Computed values

PBEsol+DMFT gives RhNiCuZn(110) in F-43m, No. 216 (4.1 Å film) a Sommerfeld coefficient of 45.20 mJ/(mol K²). PBEsol+DMFT predicts that niobium(001) (Nb) in Cccm, No. 66 (4.8 Å film) has a Sommerfeld coefficient of 3.549 mJ/(mol K²). PBEsol+DMFT gives LaIr3Rh2 in Cmmm, No. 65 a Sommerfeld coefficient of 20.298 mJ/(mol K²). PBEsol+DMFT predicts that AlCo2Ni in P4/mmm has a Sommerfeld coefficient of 54.28 mJ/(mol K²). PBEsol+DMFT gives TiWB2 in Amm2, No. 38 a Sommerfeld coefficient of 1.856 mJ/(mol K²). PBEsol+DMFT predicts that Zr3Ni2PdAl3 in P-62m, No. 189 has a Sommerfeld coefficient of 9.288 mJ/(mol K²). PBEsol+DMFT gives Y2CoIr2Pd in C2/m, No. 12 (remark: not the ground state) a Sommerfeld coefficient of 30.612 mJ/(mol K²). PBEsol+DMFT predicts that Cr2FeAl in F-43m has a Sommerfeld coefficient of 17.804 mJ/(mol K²). PBEsol+DMFT gives RuIr5 in P4/mmm, No. 123 a Sommerfeld coefficient of 13.278 mJ/(mol K²). PBEsol+DMFT gives ordered TiIn0.8Al0.2 in P4/mmm, No. 123 a Sommerfeld coefficient of 6.578 mJ/(mol K²). PBEsol+DMFT gives the (110) surface of MgNbCo2 in Fm-3m (6.3 Å film) a Sommerfeld coefficient of 15.448 mJ/(mol K²). PBEsol+DMFT predicts that SrCo2Sb2(101) in I4/mmm, No. 139 (12.0 Å film) has a Sommerfeld coefficient of 52.40 mJ/(mol K²). PBEsol+DMFT gives VNbCSn in P-6m2, No. 187 a Sommerfeld coefficient of 6.544 mJ/(mol K²). Experiment gives unstrained Mn3P (I-4) a Sommerfeld coefficient of 104 mJ/(mol K²). PBEsol+DMFT gives Mn3P in I-4, No. 82 (+1.6% uniaxial strain along [001], other dimensions held) a Sommerfeld coefficient of 27.908 mJ/(mol K²). PBEsol+DMFT predicts that NbCo2Ga in I4/mmm, No. 139 has a Sommerfeld coefficient of 28.088 mJ/(mol K²). PBEsol+DMFT gives TiRe3S4Se4 in P3m1, No. 156 a Sommerfeld coefficient of 27.08 mJ/(mol K²).